wurtz-stannite Ag2CdSiS4, (010)-plane biaxial strain: +1.6% / PBEsol / lowest optical phonon at the zone centre (negative if imaginary) 34.25 cm⁻¹
In5AlO4 (space group P2/m, no. 10) / r2SCAN / formation energy -1.53 eV per atom
kieserite-type MnSeO4·H2O, temp. 300 K / r²SCAN+U / frequency below which heat is carried (50%) 53 cm-1
YbMgGa4 (space group P-6m2, no. 187), positive charge carriers (holes) / HSE06 + SOC / Seebeck coefficient at 900 K (doping 1e+18 per cm³) -22 μV/K / Seebeck coefficient at 900 K (doping 1e+19 per cm³) -22 μV/K / Seebeck coefficient at 900 K (doping 1e+20 per cm³) -22 μV/K / Seebeck coefficient at 900 K (doping 1e+21 per cm³) -16 μV/K
hexagonal cadmium monosulfide, (0001)-plane biaxial strain: +3% / r2SCAN / energy relative to the unstrained cell 12.18 meV/atom / mean in-plane stress, positive in tension 2.640 GPa
ZrMnSn (space group P6_3/mmc, no. 194) / r2SCAN / resistivity times mean free path along worst axis 22.9 ×10⁻¹⁶ Ω m² / spin polarisation of current 12 %
quadruple perovskite Cu3Mn4ThO12 / r²SCAN+U / log moment slope with log volume 0.66 / hydrostatic bulk modulus 212 GPa
Na2NiIO6 (space group C2/m, no. 12) / r2SCAN / field gradient Vzz (Na) -0.90 ×10²¹ V/m² / field gradient's asymmetry (Na) 0.19 / quadrupole coupling size (Na) 2.27 MHz / highest NQR line (Na) 1.14 MHz / field gradient Vzz (Ni) 2.97 ×10²¹ V/m² / field gradient's asymmetry (Ni) 0.17
HgNpO2(TeO3)2 (space group C2/m, no. 12) / r²SCAN+rVV10 shifted to the HSE06 gap / refractive index at long wavelengths 2.01 / electronic permittivity 4.06 / refractive index at 589 nm 2.06 / birefringence at long wavelengths 0.095 / birefringence at 589 nm 0.094 / Abbe number 33
amorphous Si15Ge5Te45Se35 / r²SCAN+rVV10 (remark: a learned potential made the glass; the alloy has partly unmixed; this method failed its lab check; its conductivities tend to be low) / Allen-Feldman thermal conductivity (100 K) 0.109 W/(m K) / Allen-Feldman thermal conductivity (150 K) 0.114 W/(m K) / Allen-Feldman thermal conductivity (200 K) 0.116 W/(m K) / Allen-Feldman thermal conductivity (250 K) 0.117 W/(m K) / Allen-Feldman thermal conductivity (400 K) 0.119 W/(m K) / Allen-Feldman thermal conductivity (500 K) 0.119 W/(m K)
sulfurous anhydride (space group Aea2, no. 41), under 6 GPa / LDA / volume 12.1 Å³ per atom; vs measured: SO2 (Aea2) at ambient pressure: volume 18.45 Å³/atom (143 K, diffraction)
χ-Fe5C2 / r2SCAN / site moments (C) -0.15 μB